crystal & symmetry & system & functional & remark & result & experimental value \\
\hline
orthorhombic perovskite ZrPbO$_{3}$ & Pbam & XPS O 1s signal, reference: IrO2, in space group 136 & r²SCAN & - & E$_{B}$ referred to the valence-band maximum (VBM) 527.89 eV; BE shift -2.11 eV; initial-state contribution to the core-level shift -3.16 eV; relaxation contribution to the binding energy shift 1.05 eV & - \\
C$_{8}$H$_{6}$O$_{2}$ & P2$_{1}$/c & - & TASK & doubtful & m$_{e}$* 5.80 m0 & - \\
La2ZnSn & P21/m & - & r²SCAN & - & density of states at the Fermi energy including spin-orbit interaction 0.63 per eV per atom & - \\
CdB$_{2}$SiO$_{6}$ & R$\bar{3}$ & - & LDA & - & m$_{e}$* 0.62 m0 & - \\
corkite (PbFe$_{3}$PO$_{14}$SH$_{6}$) & - & - & r2SCAN+U & - & H 1s orbital occupancy per atom 0.3; normalized first moment of the occupied H 1s projected density of states about the VBM -6.05 eV; P 3p orbital occupancy per atom 1.0; normalized first moment of the occupied P 3p projected density of states about the VBM -4.73 eV; S 3p orbital occupancy per atom 1.2; normalized first moment of the occupied S 3p projected density of states about the VBM -6.63 eV & - \\
KP & P2$_{1}$2$_{1}$2$_{1}$ & - & r2SCAN+rVV10 shifted to the HSE06 gap & - & RI at 589 nm (along a) 3.31; refractive index along the b axis at 589 nm 2.63; refractive index n$_{c}$ at 589 nm 2.54 & - \\
In2Se3-oct on WSTe & - & - & r2SCAN+rVV10 & unreliable, as it has next to no gap & interfacial binding energy (E$_{b}$) 17.39 meV/Å^2; separation between the two sheets 3.664 Å; interfacial dipole step ΔV 1.18 eV & - \\
Ce$_{3}$SrS$_{6}$ & P2$_{1}$/m & - & r2SCAN+rVV10 & - & principal EFG component V$_{zz}$ at the Sr site 1.00 ×10²¹ V/m²; Sr quadrupolar asymmetry parameter η$_{Q}$ 0.88; unsigned quadrupole coupling constant (QCC) of Sr 7.35 MHz; highest ν$_{NQR}$(Sr) 1.14 MHz & - \\
BiSn$_{2}$Sc$_{5}$ & I4/mcm & - & r²SCAN & - & electron population outside the atomic regions per formula unit 0.32 & - \\
CoPbCaF$_{6}$ & P$\bar{3}$1c & - & r2SCAN+U & - & cell volume per atom 15.8 Å3/atom & - \\
Sn2AsP & R-3m & - & r²SCAN & - & reflectance (λ = 450 nm) 71 %; reflectance (λ = 550 nm) 73 %; reflectance (λ = 633 nm) 67 %; reflectance (λ = 650 nm) 66 % & - \\
CoHf6Cl15 & Im-3m & - & HSE06 & - & computed bandgap 2.09 eV & - \\
AlB2-type MgB$_{2}$ & - & - & r²SCAN & - & Mg-projected mean phonon frequency 282 cm-1; B-projected mean phonon frequency 588 cm-1 & - \\
hcp Ag & P63/mmc & Ag migration by the vacancy mechanism, path: the easiest & r2SCAN on a learned potential's paths & - & migration energy 0.56 eV & - \\
C$_{14}$H$_{10}$N$_{6}$O$_{4}$Zn & Cc & - & r2SCAN+rVV10 & - & convex hull distance ΔE$_{hull}$ 236 meV atom⁻¹; cohesive energy per atom 5.17 eV atom⁻¹; volumetric mass density 1.72 g cm⁻³ & - \\
ScY$_{3}$O$_{6}$ & Ia$\bar{3}$ & native Y interstitial (Y$_{\mathrm{i}}$) & r2SCAN with HSE06 band edges & further charges may be stable & (3+/2+) thermodynamic transition level below the conduction band edge 1.94 eV; (2+/1+) thermodynamic transition level above the valence band edge 4.30 eV; (2+/1+) thermodynamic transition level below the conduction band edge 1.06 eV & - \\
In$_{2}$Sc$_{3}$ & R$\bar{3}$m & - & r²SCAN & - & closest Sc–In contact distance 2.97 Å & - \\
Ni$_{4}$Fe & Immm & - & EAM (force field) & - & cell volume per atom 10.6 Å3/atom & - \\
Fe$_{4}$LaSi$_{4}$ & I4/m & - & r²SCAN & - & volumetric mass density 5.84 g cm⁻³ & - \\
PuCdRbS$_{3}$ & P2$_{1}$/m & - & r2SCAN+rVV10 shifted to the HSE06 gap & - & computed excess of the optical onset over the energy gap 0.21 eV; photon energy at which the direct absorption coefficient reaches 10 μm⁻¹ 3.46 eV; direct absorption coefficient at 589 nm 0.075 per μm; limiting efficiency of a 0.5-micrometre-thick solar cell based on the direct absorption spectrum 14.8 % & - \\
KCN & Cc & - & GGA-PBEsol & - & cell volume per atom 22.6 Å3/atom & - \\
Sn$_{6}$Cu$_{3}$Ag$_{2}$Pd & P3m1 & - & rSCAN & - & N(E) within ~0.4 eV of E$_{F}$ 0.347 states/eV per atom & - \\
Bi$_{4}$PtMg$_{10}$ & I4/m & - & r2SCAN+rVV10 & - & computed bandgap 0.54 eV & - \\
pyrochlore V$_{2}$Lu$_{2}$O$_{7}$ & Fd$\bar{3}$m & at 2 GPa & GGA-PBEsol & - & magnetization M 0.18 μB per atom & V2Lu2O7 (Fd-3m): net moment 0.176 μB/atom (at 5 K, by magnetisation measurements, on a polycrystal) \\